Calculated properties

With r²SCAN with hybrid band edges, we obtain for an amorphous Be0.7Mg0.3O/GaN gate stack (remark: a learned potential made the glass) a hole barrier of 1.698 eV. Calculations on MgCd2HgTe4 (Amm2) with r²SCAN yield a volume of 34.9 Å³/atom. With r²SCAN, we obtain for Mn3Ge (Pmmn) a mean on site force constant (Mn) of 112 N/m and a mean on site force constant (Ge) of 128 N/m. Calculations on Zr2PdAu (Fm-3m) with GGA-PBEsol yield a density of states within about 0.2 eV of the Fermi level of 1.138 states/eV per atom, a mean Fermi velocity of 4.073 10⁵ m/s, an elastic constant C11 of 145.3 GPa, an elastic constant C12 of 155.4 GPa and an elastic constant C44 of 32.81 GPa. With r²SCAN+U+rVV10, we obtain for Rb3Mg2MnCl9 (P-3m1) an electron mass (in the ab plane) of 1.0 m_e and an electron mass (along c) of 1.1 m_e. Calculations on GeSb2Te4 (R3m) (+2% uniaxial strain along [11-20]) with r²SCAN+rVV10 (remark: without LO-TO splitting) yield a highest zone-center phonon frequency of 183 cm-1. Experimentally, GeSb2Te4 (alloy, R-3m) has a highest zone-centre phonon of 172.5 cm⁻¹ (film, Raman scattering at 633 nm). With GGA-PBEsol, we obtain for BaSr3Ag4P2As2 (Cm) a shear modulus (Hill average) of 35.72 GPa, a Young's modulus (Hill average) of 88.99 GPa, a highest zone-centre vibration of the computed cell of 271.2 cm⁻¹, an energy of mixing from Sr2Ag2PAs and Ba2Ag2PAs in the P-6m2 structure of 3.955 meV/atom, a Poisson's ratio (Hill average) of 0.245 and a longitudinal speed of sound in a polycrystal of 4.192 km/s. With r²SCAN, we obtain for KNaHfS3 (C2/m) a mean Bader charge (K) of 0.80 e, a mean Bader charge (Na) of 0.86 e, a mean Bader charge (Hf) of 2.29 e and a mean Bader charge (S) of -1.32 e. With r²SCAN+U, we obtain for CdCrF6 (R-3) an electron mass (in the ab plane) of 18 m_e and an electron mass (along c) of 15 m_e. Calculations on Si_N in Sr(SCN)2 (C2/c) with HSE yield a transition level above valence band (+3/+2) of 0.72 eV, a transition level below conduction band (+3/+2) of 4.29 eV, a transition level above valence band (0/-1) of 2.68 eV and a transition level below conduction band (0/-1) of 2.33 eV. Calculations on L12 TiPd3 (+2% biaxial strain in the (001) plane, other dimensions held) with rVV10 yield a density of states within about 0.2 eV of the Fermi level of 0.810 states/eV per atom, a mean Fermi velocity of 1.736 10⁵ m/s, an energy relative to the unstrained cell of 12.60 meV/atom and a mean in-plane stress, positive in tension of 6.967 GPa. Calculations on a MnPt(101) [P4/mmm] contact on OsAs2(010) [Pnnm] with r²SCAN+rVV10 with HSE06 band edges (remark: this method failed a lab check: a barrier's change between two metals on one substrate) yield an electron barrier of 0.18 eV and a hole barrier of 1.07 eV. Calculations on Sc3Mg2Cu2 (Cmmm) with r²SCAN yield a Curie Weiss temperature of 62 K. Calculations on sulvanite-type Cu3VTe4 (P-43m) with r²SCAN+rVV10 yield an electrons per atom (filled shells, Te 5p) of 4.5 and a band centre from the valence band top (filled shells, Te 5p) of -3.10 eV. With HSE06 + spin-orbit coupling, we obtain for AgIn2PSe2 (I-4m2) a undoped Seebeck coefficient (600 K) of -516 μV/K and a undoped Seebeck coefficient (900 K) of -341 μV/K. With r²SCAN, we obtain for Li3U3S8 (R-3m) a nearest neighbours (Li–S) of 2.55 Å and a nearest neighbours (U–S) of 2.66 Å. Calculations on CuAu4Al3 (I4/mmm) with r²SCAN yield an electrons per atom (filled shells, Cu 3d) of 9.8, a band centre from the Fermi level (filled shells, Cu 3d) of -3.01 eV, an electrons per atom (filled shells, Au 5d) of 9.6, a band centre from the Fermi level (filled shells, Au 5d) of -5.91 eV, an electrons per atom (filled shells, Al 3p) of 2.5 and a band centre from the Fermi level (filled shells, Al 3p) of -4.95 eV. With r²SCAN, we obtain for Ba2ZnSi2O7 (C2/c) an electronic permittivity of 2.99, an ionic permittivity of 6.01, a refractive index of 1.73, a birefringence of 0.023, a reflectance below the gap of 0.072 and an electronic polarisability of 17.0 Å³ per formula unit. With r²SCAN+U, we obtain for MgCr3(SO4)3(SeO4)3 (P1) an elastic constant (C44) of 39.3 GPa, an elastic constant (C55) of 45.4 GPa, an elastic constant (C66) of 39.7 GPa, an elastic constant (C14) of 1.6 GPa, an elastic constant (C15) of -2.9 GPa and an elastic constant (C16) of -0.1 GPa. Calculations on ScTiGa (P4/nmm) with r²SCAN yield a mean Bader basin volume (Sc) of 12.7 Å³, a mean Bader basin volume (Ti) of 14.9 Å³ and a mean Bader basin volume (Ga) of 29.7 Å³. With r²SCAN + spin-orbit coupling, we obtain for ScMnFeC2 (I-4m2) a magnetic anisotropy constant of 0.95 MJ/m³, a magnetic anisotropy energy of 0.15 meV per magnetic atom, a magnetic anisotropy field of 3.9 T, a magnetic hardness parameter of 1.78, a bound on the energy product of 75 kJ/m³ and a spin magnetisation of 0.61 T. Calculations on MgAlInSe4 (Imma) with r²SCAN (remark: doubtful) yield a hole mass (harmonic mean over directions) of 0.694 m_e. Calculations on a dilute Si solute in NbMn2 (P63/mmc) with r²SCAN (remark: it replaces Mn; with a chemical potential of -0.08 eV for the replaced atom) yield a heat of solution from its element of -1.79 eV. Calculations on TiMoS3Se (R3m) with optB88-vdW (remark: doubtful: it includes the strain energy of another functional's geometry) yield a formation energy of -1.11 eV/atom. With r²SCAN+rVV10, we obtain for a film of SrAg5(0001) [P6/mmm] on Ba2TiSi2O8(100) [P4bm] a shortest distance across of 2.26 Å and an interface dipole of 0.893 eV. With r²SCAN+U, we obtain for Ba3NiSb2O9 (P-3m1) a nearest neighbours (Sb–O) of 1.95 Å, a nearest neighbours (Ni–O) of 2.11 Å and a nearest neighbours (Ba–O) of 2.86 Å. Calculations on hole transport in BaCuTeF (P4/nmm) with r²SCAN + spin-orbit coupling (remark: The undoped crystal's own electrons and holes change the coefficient by 10 μV/K or more up to 10¹⁸ per cm³ at 900 K, and the second set's often at heavier doping and lower temperature too. Those values hang on the gap, and on giving electrons and holes the same relaxation time. r2SCAN usually makes a gap too narrow. HSE06 gives these bands a gap of 1.72 eV) yield a highest power factor over relaxation time (with a coefficient of at least 100 microvolt per K, 600 K) of 12 ×10¹⁰ W/(m K² s). With r²SCAN+rVV10, we obtain for C4H9NO3 (P2_12_12_1) a field gradient Vzz (N) of 2.88 ×10²¹ V/m², a field gradient's asymmetry (N) of 0.21, a quadrupole coupling size (N) of 1.42 MHz and a highest NQR line (N) of 1.14 MHz. Calculations on CaSnBi2 (P4/mmm) with HSE yield a calculated band gap with spin-orbit coupling of 0.00 eV. With HSE, we obtain for W_i in alpha-La2W2O9 a transition level above valence band (+1/0) of 3.71 eV and a transition level below conduction band (+1/0) of 0.78 eV. Calculations on Co2Al2Ga (P-3m1) with GGA-PBEsol yield a volume of 13.4 Å³/atom. With r²SCAN, we obtain for AgGaOS (P21/c) (remark: has imaginary modes) a static dielectric constant of 9.6.